[r²SCAN, harmonic] tetragonal lithium metaborate (LiBO2): ratio of the lowest phonon gap's upper edge to its lower (1 if there is no gap) by r2SCAN = 1, zero-point energy by r2SCAN = 114.0 meV per atom, vibrational entropy at 298 K by r2SCAN = 34.8 J/(mol K) [lab value: LiBO2 (monoclinic, P21/c): standard entropy 51.7 J/(mol K) (298 K)]
[PBEsol] InGa₂N₃ (P3m1): lowest optical phonon at the zone centre (negative if imaginary) = 83.86 cm⁻¹, mean linear thermal expansion coefficient at 300 K = 4.097 10⁻⁶/K, thermal expansion coefficient across the c axis at 300 K = 4.598 10⁻⁶/K, thermal expansion coefficient along the c axis at 300 K = 3.096 10⁻⁶/K, mean Grüneisen parameter at 300 K = 0.826, heat capacity at constant pressure at 300 K = 111.66 J/(mol K)
[PBEsol, quasi-harmonic to first order, at constant pressure, with the electrons' part, if any] Cu₆P₂Se (I4/mmm): heat capacity at constant pressure at 300 K by PBEsol = 219.6 J/(mol K)
[r²SCAN+rVV10, harmonic, at constant volume] ZnBeGe₂N₄ (Pc), element: Ge: harmonic heat capacity at 298 K by r2SCAN = 128.8 J/(mol K)
[PBEsol] TiMo2B6 (R-3m): mean linear thermal expansion coefficient at 300 K = 5.677 10⁻⁶/K, mean Grüneisen parameter at 300 K = 1.573, heat capacity at constant pressure at 300 K = 147.60 J/(mol K), entropy at 298.15 K = 123.39 J/(mol K)
[PBEsol] ZrTiC₂ (P4/mmm): mean linear thermal expansion coefficient at 300 K = 6.259 10⁻⁶/K, mean Grüneisen parameter at 300 K = 1.711, heat capacity at constant pressure at 300 K = 74.08 J/(mol K), entropy at 298.15 K = 60.12 J/(mol K)
[PBEsol] hexagonal titanium diboride (TiB2): lowest optical phonon at the zone centre (negative if imaginary) = 525.4 cm⁻¹, mean linear thermal expansion coefficient at 300 K = 4.646 10⁻⁶/K, thermal expansion coefficient across the c axis at 300 K = 3.498 10⁻⁶/K, thermal expansion coefficient along the c axis at 300 K = 6.943 10⁻⁶/K, mean Grüneisen parameter at 300 K = 1.277, heat capacity at constant pressure at 300 K = 43.71 J/(mol K) [lab value: linear thermal expansion coefficient 8.1 10⁻⁶/K (commercial ceramic), linear thermal expansion coefficient 6.35 10⁻⁶/K (in the basal plane, 300 to 1073 K, push-rod dilatometry), linear thermal expansion coefficient 8.6 10⁻⁶/K (hexagonal, along c, 298 to 1273 K), heat capacity 42.87 J/(mol K) (polycrystal, 293 K, evaluated fit to published specific heat data)]
[PBEsol] half-Heusler YNiSb: mean linear thermal expansion coefficient at 300 K = 10.62 10⁻⁶/K, mean Grüneisen parameter at 300 K = 1.681, heat capacity at constant pressure at 300 K = 72.42 J/(mol K), entropy at 298.15 K = 101.82 J/(mol K)
[PBEsol] L21 TiPd₂Al: mean linear thermal expansion coefficient at 300 K = 12.12 10⁻⁶/K, mean Grüneisen parameter at 300 K = 2.362, heat capacity at constant pressure at 300 K = 98.44 J/(mol K), entropy at 298.15 K = 148.72 J/(mol K)
[PET-MAD, anharmonic (SCPH), at 300 K, on a structure that the potential relaxed and DFT didn't] Cs3RhClF5 (Cm), temperature: 300: volume at 300 K by SCPH in a learned potential = 24.16 Å³ per atom, vibrational entropy at 300 K by SCPH in a learned potential = 365 J/(mol K)
[r²SCAN, harmonic, at constant volume] YPd₃H (P6₃/mmc): harmonic heat capacity at 298 K by r2SCAN = 102.0 J/(mol K)
[PET-OMAD-S (machine-learned potential)] D022 niobium trialuminide (NbAl3) (I4/mmm): lowest optical phonon at the zone centre (negative if imaginary) = 176.9 cm⁻¹, mean linear thermal expansion coefficient at 300 K = 15.21 10⁻⁶/K, thermal expansion coefficient across the c axis at 300 K = 13.23 10⁻⁶/K, thermal expansion coefficient along the c axis at 300 K = 19.16 10⁻⁶/K, mean Grüneisen parameter at 300 K = 2.227, heat capacity at constant pressure at 300 K = 91.12 J/(mol K)
[PET-OMAD-S (machine-learned potential)] zinc-blende indium nitride (InN): mean linear thermal expansion coefficient at 300 K = 4.014 10⁻⁶/K, mean Grüneisen parameter at 300 K = 0.751, heat capacity at constant pressure at 300 K = 39.36 J/(mol K), entropy at 298.15 K = 46.18 J/(mol K) [lab value: InN (P63mc): linear thermal expansion coefficient 3.83 10⁻⁶/K; InN (hexagonal, P63mc): standard entropy 43.5 J/(mol K) (298 K); InN (wurtzite, P63mc): heat capacity 41.8 J/(mol K) (300 K)]
[PET-OMAD-S (machine-learned potential)] zircon-type hafnium silicate (HfSiO4), at 12 GPa: lowest optical phonon at the zone centre (negative if imaginary) = 96.66 cm⁻¹, mean linear thermal expansion coefficient at 300 K = 1.868 10⁻⁶/K, mean Grüneisen parameter at 300 K = 0.585, heat capacity at constant pressure at 300 K = 98.88 J/(mol K), entropy at 298.15 K = 89.16 J/(mol K) [lab value: HfSiO4 (I41/amd) at ambient pressure: linear thermal expansion coefficient 3.6 10⁻⁶/K (298 to 1573 K, XRD)]
[PBEsol, harmonic, at constant volume] UScB₄ (P6/mmm): harmonic heat capacity at 298 K by PBEsol = 96.6 J/(mol K)
[PBEsol, quasi-harmonic to first order, at constant pressure, with the electrons' part, if any] Li₄NF (I4₁/a): heat capacity at constant pressure at 300 K by PBEsol = 115.2 J/(mol K)